When Sr2Cu(SeO3)2Cl2 (P2_1/c, #14) is calculated with r2SCAN, the shear modulus is 27 GPa and the Young's modulus is 69 GPa.
We ran r2SCAN on Ti6AuSn (Pm-3, #200) and found that its shear modulus is 75.4 GPa, its Young's modulus is 189 GPa, its Poisson ratio is 0.26, its density is 7.31 g/cm³, its hydrostatic bulk modulus is 129 GPa and its universal anisotropy index is 0.07.
When TiNi4Ga3 (P4/mmm) is calculated with r2SCAN, the shear modulus is 62.4 GPa, the Young's modulus is 168 GPa, the Poisson ratio is 0.34, the density is 8.36 g/cm³, the hydrostatic bulk modulus is 179 GPa and the universal anisotropy index is 2.2.
When YNi2Ir3 (P6/mmm, #191) is calculated with r2SCAN, the shear modulus is 100 GPa, the Young's modulus is 262 GPa, the Poisson ratio is 0.31, the density is 13.9 g/cm³, the hydrostatic bulk modulus is 228 GPa and the universal anisotropy index is 0.09.
When Pd2B (Pnnm, #58) is calculated with r2SCAN, the shear modulus is 49 GPa and the Young's modulus is 136 GPa.
When V6O13 (Cm, #8) is calculated with r2SCAN+U, the shear modulus is 72 GPa and the Young's modulus is 190 GPa.
We ran r2SCAN+rVV10 on Sc5SiTe5 (C2/m, #12) and found that its shear modulus is 40 GPa and its Young's modulus is 98 GPa.
When NiCrF6 (R-3) is calculated with r2SCAN+rVV10, the shear modulus is 44 GPa and the Young's modulus is 104 GPa.
We ran r2SCAN on La2PdAgZn4 (Amm2, #38) and found that its shear modulus is 24.7 GPa, its Young's modulus is 66.9 GPa, its Poisson ratio is 0.35, its density is 7.73 g/cm³, its hydrostatic bulk modulus is 75.8 GPa and its universal anisotropy index is 1.5.
When Cr2Rh3Ir3 (P-6m2, #187) is calculated with r2SCAN, the shear modulus is 139 GPa, the Young's modulus is 354 GPa, the Poisson ratio is 0.28, the density is 15.1 g/cm³, the hydrostatic bulk modulus is 267 GPa and the universal anisotropy index is 0.36.
We ran r2SCAN on Y3ScPd4 (Pmmm, #47) and found that its shear modulus is 35.4 GPa, its Young's modulus is 95.1 GPa, its Poisson ratio is 0.34, its density is 7.45 g/cm³, its hydrostatic bulk modulus is 101 GPa and its universal anisotropy index is 0.07.
When Sr2ZrRuO6 (Fm-3m, #225) is calculated with r2SCAN, the shear modulus is 86.4 GPa, the Young's modulus is 224 GPa, the Poisson ratio is 0.29, the density is 5.88 g/cm³, the hydrostatic bulk modulus is 180 GPa and the universal anisotropy index is 0.59.
We ran r2SCAN on In2AsSe (P4/mmm, #123) and found that its shear modulus is 38.4 GPa, its Young's modulus is 96.9 GPa, its Poisson ratio is 0.26, its density is 6.71 g/cm³, its hydrostatic bulk modulus is 67.2 GPa and its universal anisotropy index is 0.16.
When scheelite-type BaWO4 is calculated with r2SCAN, the shear modulus is 26.2 GPa, the Young's modulus is 69.1 GPa, the Poisson ratio is 0.32, the density is 6.33 g/cm³, the hydrostatic bulk modulus is 62.9 GPa and the universal anisotropy index is 0.63. Experiment gives BaWO4 (I41/a) a density of 6.4 g/cm³ (tetragonal) and a bulk modulus of 52 GPa (scheelite, 300 K, powder x-ray diffraction under pressure).
We ran PBEsol on CaCoIn5 (P4/mmm, #123) and found that its shear modulus is 36 GPa and its Young's modulus is 91 GPa.
We ran r2SCAN on La2Co3IrP4 (P-4m2, #115) and found that its shear modulus is 84.5 GPa, its Young's modulus is 214 GPa, its Poisson ratio is 0.27, its density is 8.25 g/cm³, its hydrostatic bulk modulus is 152 GPa and its universal anisotropy index is 0.34.